Calculated properties

GeLa₃Te₂ in C2/c by r2SCAN+rVV10 → Ge 4p-band center vs. E_F (occupied states) -1.46 eV, number of electrons in occupied 5s states per Te atom 1.6, Te 5s-band center vs. E_F (occupied states) -11.97 eV, number of electrons in occupied 5p states per Te atom 4.4, Te 5p-band center vs. E_F (occupied states) -3.70 eV
CuSc₂Zn₃ in Pmm2 by DFT (r2SCAN) → reflectance at a wavelength of 450 nm 44 %, reflectance at a wavelength of 550 nm 50 %, reflectance at a wavelength of 633 nm 64 %, reflectance at a wavelength of 650 nm 65 %
Ba3In2P4 in C2/c, In on Ba's site, site 4e at 0 0.1 0.25 by r2SCAN+rVV10 with HSE06 band edges (remark: further charges may be stable) → unpaired-spin count for q = +1 0.00, unpaired-spin count for q = 0 1, unpaired-spin count for q = -1 0.00
alpha-quartz O₂Si, Al_Si–Cuᵢ center by hybrid DFT (HSE06) → metastable (0/−) acceptor level above the valence band 7.31 eV, metastable (0/−) acceptor level below the conduction band 0.47 eV
IrPtW₂ in P4/mmm, neutral point defect V_Pt, supercell of 36 atoms by DFT (r2SCAN) → average outward movement of the atoms coordinating the defect site -0.044 angstrom, maximum host-atom displacement 0.051 angstrom
K₃PaPb₂S₆ in C2/m by r2SCAN+rVV10 (remark: without LO-TO splitting) → top zone-centre optical mode 319 cm-1
MnSn₂ in I4/mcm by r2SCAN+rVV10 → formation energy from the elements -0.04 eV atom⁻¹ [experiment: formation enthalpy -27.4 kJ/mol (tetragonal, 298 K)]
L12 GeNi₃ by DFT (r2SCAN) → compression modulus 215 GPa
HfNb₃S₆ in P6₃22 by hybrid DFT (HSE06) → calculated energy band gap 0.00 eV
BiO₂(20-1) in C2/c by DFT (r2SCAN) → surface energy per unit area 0.88 J/m^2
SnGe2Si in C2/c by DFT (r2SCAN) → density 4.90 g cm⁻³, E_coh per atom 3.84 eV atom⁻¹
CdPPbSb in I2₁2₁2₁, constrained to the CdPbAsSb lattice by DFT (r2SCAN) → mean NN distance 2.721 angstrom, P-site bond length averaged over the 4 nearest neighbours 2.686 angstrom
Ga₄HgP₄Se in R3m by PET-MAD-S 1.6 (machine-learned potential) → minimum optical phonon frequency ω_min at the Γ point (imaginary modes negative) 24.43 cm-1
C-terminated Ti₃AlC(001) (antiperovskite type)/La(111) interface by r2SCAN+rVV10 → interfacial cleavage energy 2.39 J/m^2, effective work of adhesion min(W_sep, 2γ_metal) 1.70 J/m^2, Young–Dupré contact angle 0 deg, metal–substrate distance 2.31 angstrom
C₂₄H₂₆Br₂Si₂ in P-1 by r2SCAN+rVV10 → ∂E_g/∂p -138 meV/GPa, calculated ∂E_g/∂(ln V) 1.20 eV, calculated dE_g^dir/d ln V 0.33 eV, bulk modulus B 8.7 GPa
2H-MoSSe in P63mc, sheet, 1 layer by PET-OMat-S+D3(BJ) (machine-learned potential) → cleavage energy 0.55 J/m^2
MgN₄WZn₂ in I-42m, valence-band holes by r2SCAN with spin–orbit coupling → thermoelectric power (TEP) at 600 K with doping of 1e+18 per cubic centimetre 717 μV/K, thermoelectric power (TEP) at 600 K with doping of 1e+19 per cubic centimetre 520 μV/K, thermoelectric power (TEP) at 600 K with doping of 1e+20 per cubic centimetre 333 μV/K, thermoelectric power (TEP) at 600 K with doping of 1e+21 per cubic centimetre 181 μV/K
Ag₂C₂O₆Zn in C2/m by DFT (r2SCAN) → density-of-states mass of conduction electrons 0.55 m₀, electron effective density of states (Nc) at 300 K 1e+19 cm^-3, energy distance from the lowest conduction band to the next 1.68 eV, hole effective mass 2.3 m₀, valence-band density-of-states effective mass 3.8 m₀, effective valence band density of states (300 K) 1.8e+20 cm^-3
CuInTe₂(110) on top of cubic CdSe(110) by hybrid DFT (HSE06) (remark: this method missed its lab check) → conduction band offset of CuInTe₂ with respect to CdSe 0.62 eV
C10H10CaO8S2 in P-1 by hybrid DFT (HSE06) → calculated energy band gap 3.72 eV
AsNaO₆Os in C2 by r2SCAN shifted to the HSE06 gap → static refractive index n(0) 2.40, high-frequency relative permittivity 5.74, RI at 589 nm 2.08, Δn(λ → ∞) 0.643, birefringence (λ = 589 nm) 0.305, E_onset (direct absorption, α = 1/μm) 1.92 eV
tetragonal zircon BiO₄V in I4₁/amd, under biaxial strain of -1.6% in the (100) plane by DFT (PBEsol) → hole effective mass (harmonic mean over directions) 0.701 m₀, energy relative to the unstrained structure 7.356 meV atom⁻¹, average in-plane stress (tensile positive) -5.035 GPa
Ba₃C₃N₃Ru in P6₃/m by DFT (r2SCAN) → ε_1 at 633 nm 7.6, imaginary part of the dielectric function at 633 nm 5.9
cubic perovskite BaNbO₃ in Pm-3m, P = 15 GPa by WC → density of states within about 0.2 eV of the Fermi energy 0.218 states/eV per atom
Co₂In₅Zn in P4₂/m by DFT (r2SCAN) → resistivity–mean free path product along the worst axis 83.1 ×10⁻¹⁶ Ω m², spin polarization of the current 99 %
BaMgO₅Tb₂ in Immm by DFT (r2SCAN) → formation energy from the elements -3.45 eV atom⁻¹
AlGaOY₄ in Cmcm by DFT (r2SCAN) → imaginary part of the interband dielectric function at 3 eV 7.3, imaginary part of the interband dielectric function at 5 eV 6.2
CaLaPt₄ in F-43m by DFT (r2SCAN) → elastic modulus c11 214 GPa, elastic modulus c12 121 GPa, elastic modulus c44 73.5 GPa
Mg₂Si in R-3 by DFT (r2SCAN) → formation energy from the elements 0.01 eV atom⁻¹ [experiment: Mg2Si (Fm-3m): formation enthalpy -0.23 eV/atom]
IrTiV₂ in F-43m by DFT (r2SCAN) → first-neighbor distance r(Ti–Ir) 2.64 angstrom, first-neighbor distance r(Ti–V) 2.64 angstrom, d_NN(V–V) 2.64 angstrom
Fe₄RuSc in F-43m by DFT (r2SCAN) → imaginary part of the interband dielectric function at 3 eV 17, imaginary part of the interband dielectric function at 5 eV 9.4
ordered In₀.₆₂₅Ga₀.₃₇₅Se in Pm by DFT (PBEsol) → average electron effective mass 0.39 m₀